Computed values

Crystal & Space group & Case & Theory & Remark & Result & lab value \\
\hline
BaInSn$_4$ & Immm, No. 71 & - & r2SCAN meta-GGA & - & G 21.6 GPa; Young's modulus (Y) 54.1 GPa; Poisson's ratio ν 0.25; density 6.48 g cm⁻³; hydrostatic bulk modulus 35.6 GPa; elastic anisotropy index Aᵁ 0.31 & - \\
LiSn$_2$BrCl$_4$ & C2/m, No. 12 & bromine monovacancy & HSE06 hybrid DFT & By its imaginary polar vibration the perfect crystal would distort at 0 K, and these numbers are for the undistorted form & ε(+/-) − E$_v$ 2.38 eV; E$_c$ − ε(+/-) 1.05 eV & - \\
InSbBr$_6$ & C2, No. 5 & - & r²SCAN+rVV10 & - & calculated smallest valence-to-conduction band separation at the same k-point 2.80 eV; calculated band gap with SOC 2.29 eV & - \\
Ni$_{12}$SnB$_5$ & Immm, No. 71 & - & r2SCAN meta-GGA & - & real dielectric function ε$_1$(633 nm) -6.7; Im(ε) at 633 nm 20 & - \\
Cu2MnAl Heusler alloy & Fm-3m & - & r2SCAN meta-GGA & - & bulk modulus B$_0$ 131 GPa & bulk modulus = 109.9 GPa (300 K, from the elastic constants measured by Michelutti et al.) \\
LaRhAl4 & Pmma & - & r2SCAN meta-GGA & - & G 58.3 GPa; Young's modulus (Y) 145 GPa; Poisson's ratio ν 0.24; density 5.06 g cm⁻³; hydrostatic bulk modulus 93.4 GPa; elastic anisotropy index Aᵁ 0.32 & - \\
Mn$_3$O$_5$(OH) & Cm, No. 8 & - & r²SCAN+U & - & convex hull distance ΔE$_{hull}$ 17 meV per atom; density 4.69 g cm⁻³ & - \\
YMnRuSi$_2$ & I$\bar{4}$m2, No. 119 & - & r2SCAN meta-GGA & - & site-resolved magnetic moment (Y) -0.08 Bohr magnetons; site-resolved magnetic moment (Mn) 2.99 Bohr magnetons; site-resolved magnetic moment (Si) -0.06 Bohr magnetons & - \\
AgZn on CdZnTe2(110) & - & - & r²SCAN with HSE06 band edges & this method failed its lab check & Schottky barrier to the conduction band 0.64 eV; Schottky barrier to the valence band 0.84 eV & - \\
NaBa$_3$RhO$_6$ & R$\bar{3}$c, No. 167 & - & r2SCAN meta-GGA & - & main component V$_{zz}$ of the EFG tensor at Na -1.78 ×10²¹ V/m²; η$_Q$(Na) 0.05; Na quadrupolar coupling magnitude 4.48 MHz; highest ν$_{NQR}$(Na) 2.24 MHz; main component V$_{zz}$ of the EFG tensor at Ba -14.0 ×10²¹ V/m²; η$_Q$(Ba) 0.57 & - \\
RbNa2TmF6 & R3, no. 146 & O atom occupying a F lattice site, crystallographic site 9b, atomic coordinates (0.01, 0.34, 0.13) & r²SCAN with HSE06 band edges & 4f levels left out & ε(2+/+) − E$_v$ 0.95 eV; E$_c$ − ε(2+/+) 7.57 eV; ε(+/0) − E$_v$ 1.71 eV; donor ionization energy (+/0) 6.81 eV; acceptor ionization energy (0/-) 4.76 eV; E$_c$ − ε(0/-) 3.76 eV & - \\
Cs$_3$As$_5$O$_9$ & P31m, No. 157 & - & r2SCAN meta-GGA & - & main component V$_{zz}$ of the EFG tensor at Cs 1.02 ×10²¹ V/m²; η$_Q$(Cs) 0.55; Cs quadrupolar coupling magnitude 0.084 MHz; highest ν$_{NQR}$(Cs) 0.017 MHz & - \\